Calculated properties

1. ZnPd<sub>3</sub> in P4/mmm, (103)-oriented surface: DFT (LDA) vacuum work function 5.27 eV
2. IrNb<sub>2</sub>Ti<sub>8</sub> in C2/m, 193Ir Mössbauer spectrum: DFT (r2SCAN) iridium isomer shift referenced to metallic iridium 2.04 mm/s
3. In<sub>2</sub>Bi<sub>4</sub>S<sub>9</sub> in P-3c1, S<sub>Bi</sub> defect, site 4d at 1/3 2/3 0.31, in the growth that favours it most: r2SCAN+rVV10 with HSE06 band edges (remark: further charges may be stable) E<sub>form</sub> at the VBM (q = +1) 0.77 eV, E<sub>form</sub> at the VBM (q = 0) 1.28 eV, E<sub>form</sub> at the VBM (q = -1) 1.70 eV
4. TiMnLaSrO<sub>6</sub> in Pc: hybrid DFT (HSE06) calculated smallest direct band-gap energy E<sub>g</sub>,dir 2.61 eV
5. CdI2 on MoSSe: r2SCAN+rVV10 E<sub>bind</sub> 12.75 meV/Å^2, interfacial distance 3.70 Å, interface dipole energy -0.069 eV
6. Co<sub>2</sub>TaB<sub>2</sub> in I4/mmm: DFT (r2SCAN) Re ε<sub>r</sub> at 633 nm wavelength -1.7, absorptive part ε<sub>2</sub> of the complex permittivity for 633 nm light 23
7. VTaNb<sub>3</sub>N<sub>5</sub> in Cm, +1% biaxial strain in the (001) plane: DFT (r2SCAN) cell volume per atom 10.6 Å^3/atom
8. copper(I) perrhenate (CuReO<sub>4</sub>) in P3<sub>1</sub>21: DFT (r2SCAN) heat of formation -1.41 eV atom⁻¹
9. orthorhombic dicalcium silicide in Pnma, Ca<sub>i</sub> defect, in the growth that favours it most: r2SCAN with HSE06 band edges (remark: further charges may be stable) E<sub>form</sub> at the VBM (q = +2) 1.46 eV, E<sub>form</sub> at the VBM (q = +1) 2.14 eV, E<sub>form</sub> at the VBM (q = 0) 2.85 eV
10. L12 Pt<sub>3</sub>Cr in Pm-3m: rSCAN DOS within ~0.4 eV of E<sub>F</sub> 1.076 states/eV per atom, near-E<sub>F</sub> spin polarization 49.98 %, largest single-site spin moment (m<sub>max</sub>) 3.216 Bohr magnetons [measured: ordered moment 2.88 μB (for Cr, polarized neutron diffraction)]
11. BeSiAsP in Cc, electron transport: HSE06+SOC Seebeck coefficient (1e+18 cm⁻³ doping, 900 K) -638 μV K⁻¹, Seebeck coefficient (1e+19 cm⁻³ doping, 900 K) -440 μV K⁻¹, Seebeck coefficient (1e+20 cm⁻³ doping, 900 K) -248 μV K⁻¹, Seebeck coefficient (1e+21 cm⁻³ doping, 900 K) -98 μV K⁻¹
12. C17H16N2S in P-1: r2SCAN+rVV10 stiffness coefficient c<sub>11</sub> 18.8 GPa, stiffness coefficient c<sub>12</sub> 12.3 GPa, stiffness coefficient c<sub>13</sub> 10.5 GPa, stiffness coefficient c<sub>22</sub> 21.6 GPa, stiffness coefficient c<sub>23</sub> 11.2 GPa, stiffness coefficient c<sub>33</sub> 18.7 GPa
13. InNi<sub>2</sub>V<sub>2</sub> in P4/mbm, double counting: fixed, bands: pbesol, kelvin: 600: PBEsol+DMFT at 600 K with a fixed double counting, paramagnetic E<sub>g</sub> (DMFT, paramagnetic) 0.0 eV, DMFT mass enhancement 1.74, Sommerfeld coefficient γ per formula unit from DMFT 21.1 mJ/(mol K²), DMFT long-time local moment along one axis in the paramagnetic state, maximum over sites 0.72 Bohr magnetons, largest equal-time local moment ⟨m_z²⟩^(1/2) from dynamical mean-field theory (DMFT) 2.08 Bohr magnetons
14. Sc<sub>2</sub>LaSi<sub>4</sub> in Immm, -1% biaxial strain in the (001) plane: SG4 cell volume per atom 18.7 Å^3/atom
15. PbNiZr half-Heusler: DFT (r2SCAN) heat of formation -0.50 eV atom⁻¹
16. YO in R-3m: DFT (r2SCAN) Y c-axis RMS displacement at 298 K 0.075 Å, rms vibrational amplitude of yttrium in a direction perpendicular to c at 298 K 0.074 Å, O c-axis RMS displacement at 298 K 0.072 Å, rms vibrational amplitude of oxygen in a direction perpendicular to c at 298 K 0.084 Å
17. Pt<sub>7</sub>Ca<sub>10</sub>Si<sub>3</sub> in P6<sub>3</sub>/mcm: DFT (r2SCAN) unscreened plasma frequency 1.11 eV, v<sub>F</sub>,rms 2.41 ×10⁵ m/s, electrical resistivity times electron MFP 102 ×10⁻¹⁶ Ω m², ω<sub>p</sub>,min 0.98 eV, highest plasma frequency ω<sub>p</sub> in any direction 1.34 eV, ρλ product along the best axis 72.8 ×10⁻¹⁶ Ω m²
18. Ca<sub>6</sub>N<sub>3</sub>ICl<sub>2</sub> in P-3m1: DFT (r2SCAN) ΔE<sub>hull</sub> 9 meV/atom, energy of cohesion 4.23 eV atom⁻¹, volumetric mass density 3.29 g/cm³, energy of formation including the spin-orbit interaction -1.667 eV atom⁻¹
19. In2AlPAs2 in Pm, +1% uniaxial strain along [001]: DFT (r2SCAN) a 7.195 Å, unit-cell parameter b 4.157 Å, cell parameter along the c axis 10.33 Å, volumetric mass density 4.703 g/cm³, average nearest-neighbor distance 2.509 Å, minimum first-shell distance around Al 2.374 Å
20. TiZrCa<sub>2</sub>Si<sub>2</sub>O<sub>10</sub> in P-1, Li<sub>Ca</sub> defect: r2SCAN with HSE06 band edges (remark: further charges may be stable) zero-phonon line (ZPL) for electron capture at q = 0 3.91 eV, structural relaxation energy after a defect of charge 0 captures an electron 1.50 eV, mean phonon energy ħω for electron capture at q = 0 61 meV, Huang–Rhys factor S (lower bound, electron capture, q = 0) 24.5, classical electron capture barrier ΔE<sub>b</sub> (initial charge 0) 0.96 eV, luminescence peak if a centre of charge 0 captures an electron radiatively 2.40 eV
21. Al4C3 in R-3c: DFT (r2SCAN) cell volume per atom 11.9 Å^3/atom [measured: Al4C3 (R3m): volume 11.39 Å³/atom (diffraction)]
22. CaBi4O9 in P2/c: DFT (r2SCAN) static dielectric constant ε<sub>0</sub> 25.5
23. amorphous tantalum titanium germanium niobium oxide (Ti/(Ta+Ti+Ge+Nb) = 0.21, Ge/(Ta+Ti+Ge+Nb) = 0.2, Nb/(Ta+Ti+Ge+Nb) = 0.07): r2SCAN+rVV10 (remark: a learned potential made the glass; this method failed its lab check; its conductivities tend to be low) harmonic (Allen-Feldman) thermal conductivity at 600 K 0.801 W m⁻¹ K⁻¹
24. C8H6N2O2Te4 in P-1: rVV10 (remark: without LO-TO splitting) top zone-centre optical mode 3055 cm^-1
25. Bi2Ir2O7 in Fd-3m: Meep, on r2SCAN wire-grid polarizer extinction ratio at 248 nm 42.6 dB, wire-grid transmittance T at λ = 248 nm 42 %
26. YbFe6Ga6 in Immm: DFT (r2SCAN) unscreened plasma frequency 2.72 eV, v<sub>F</sub>,rms 2.95 ×10⁵ m/s, electrical resistivity times electron MFP 21.8 ×10⁻¹⁶ Ω m², ω<sub>p</sub>,min 2.38 eV, highest plasma frequency ω<sub>p</sub> in any direction 3.24 eV, ρλ product along the best axis 17.3 ×10⁻¹⁶ Ω m²
27. MgIn2O4 in P4122: DFT (r2SCAN) mean linear thermal expansivity at 1000 K 8.3 10⁻⁶/K, mean linear thermal expansivity at 1300 K 8.4 10⁻⁶/K
28. LaSrBr<sub>5</sub> in P2<sub>1</sub>/m: r2SCAN+rVV10 shifted to the HSE06 gap long-wavelength refractive index 1.88, optical dielectric constant 3.52, refractive index at 589 nm 1.92, Δn (long-wavelength limit) 0.021, optical anisotropy Δn (589 nm) 0.024, Abbe number 28
29. Mn<sub>7</sub>P<sub>6</sub>O<sub>24</sub> in P-1: r2SCAN+U shifted to the HSE06 gap calculated absorption edge offset above E<sub>g</sub> 0.24 eV, energy at which direct absorption first reaches 10 per micrometre 2.92 eV, linear absorption coefficient (direct transitions, 589 nm) 2.5 per μm, ideal solar cell efficiency for a 0.5 μm thick absorber with direct absorption only 18.6 %
30. ZrSc<sub>6</sub>N<sub>7</sub> in I4/mmm: DFT (r2SCAN) cell volume per atom 11.5 Å^3/atom
31. orthorhombic silicon diselenide, at 0.5 GPa: HSE06+D3(BJ) calculated lowest direct bandgap 2.860 eV
32. RbBeCmF<sub>6</sub> in P2<sub>1</sub>/m: DFT (r2SCAN) heat of formation -3.78 eV atom⁻¹